HSE06 run on BiAlO₃ [P4mm, tetragonal] finished: ε∞ = 4.99, refractive index n = 2.23, birefringence magnitude = 0.279, electronic zero-frequency reflectivity R(0) = 0.145, electronic polarizability = 8.04 Å³ per formula unit
r²SCAN run on RbIO₂F₂ [Pca2₁, orthorhombic] finished: ε∞ = 2.56, ε_ionic = 3.25, refractive index n = 1.60, birefringence magnitude = 0.053, electronic zero-frequency reflectivity R(0) = 0.053, electronic polarizability = 9.27 Å³ per formula unit
HSE06 run on Ba₂Ag(BO₃)₂ [C2/m, monoclinic] finished: ε∞ = 4.15, refractive index n = 2.04, birefringence magnitude = 0.646, electronic zero-frequency reflectivity R(0) = 0.117, electronic polarizability = 19.3 Å³ per formula unit
r²SCAN and r²SCAN+rVV10 run on 3R-MoSe₂ [R3m, rhombohedral] finished: ε∞ = 13.0, ε_ionic = 0.30, refractive index n = 3.61, birefringence magnitude = 1.388, electronic zero-frequency reflectivity R(0) = 0.320, electronic polarizability = 11.8 Å³ per formula unit [experiment: MoSe2 (2H, P63/mmc): electronic permittivity = 17.1 (in the basal plane, infrared reflectivity), refractive index = 4.93 (at 590 nm, Kramers-Kronig reflectivity); MoSe2 (layered, uniaxial, P63/mmc): size of the birefringence = 1.44 (at 1550 nm, optically negative, spectroscopic ellipsometry)]
r²SCAN+U and HSE06 run on NaDyNiWO₆ [P2₁, monoclinic] finished: ε∞ = 4.29, ε_ionic = 11.2, refractive index n = 2.07, birefringence magnitude = 0.060, electronic zero-frequency reflectivity R(0) = 0.122, electronic polarizability = 14.1 Å³ per formula unit
r²SCAN and r²SCAN+rVV10 run on Cu₂InGaTe₂Se₂ [C2, monoclinic] finished: ε∞ = 11.3, ε_ionic = 2.44, refractive index n = 3.36, birefringence magnitude = 0.083, electronic zero-frequency reflectivity R(0) = 0.293, electronic polarizability = 37.8 Å³ per formula unit
HSE06 run on Tl₄O₃ [P2₁/m, monoclinic] finished: ε∞ = 7.97, refractive index n = 2.82, birefringence magnitude = 0.097, electronic zero-frequency reflectivity R(0) = 0.227, electronic polarizability = 22.5 Å³ per formula unit
HSE06 run on Sr₂Ca(BO₃)₂ [C2/m, monoclinic] finished: ε∞ = 2.94, refractive index n = 1.71, birefringence magnitude = 0.081, electronic zero-frequency reflectivity R(0) = 0.069, electronic polarizability = 12.9 Å³ per formula unit
HSE06 run on RbFe(SeO4)2 [P321] finished: ε∞ = 2.91, refractive index n = 1.71, birefringence magnitude = 0.052, electronic zero-frequency reflectivity R(0) = 0.068, electronic polarizability = 17.9 Å³ per formula unit
HSE06 run on MgMn₅Se₆ [C2/m, monoclinic] finished: ε∞ = 7.67, refractive index n = 2.77, birefringence magnitude = 0.016, electronic zero-frequency reflectivity R(0) = 0.220, electronic polarizability = 39.6 Å³ per formula unit
HSE06 run on Ba6Ni7F26 [Immm] finished: ε∞ = 2.45, refractive index n = 1.57, birefringence magnitude = 0.013, electronic zero-frequency reflectivity R(0) = 0.049, electronic polarizability = 41.9 Å³ per formula unit
HSE06 run on Ba₃SrNb₂O₉ [P6₃/m, hexagonal] finished: ε∞ = 3.65, refractive index n = 1.91, birefringence magnitude = 0.093, electronic zero-frequency reflectivity R(0) = 0.098, electronic polarizability = 27.7 Å³ per formula unit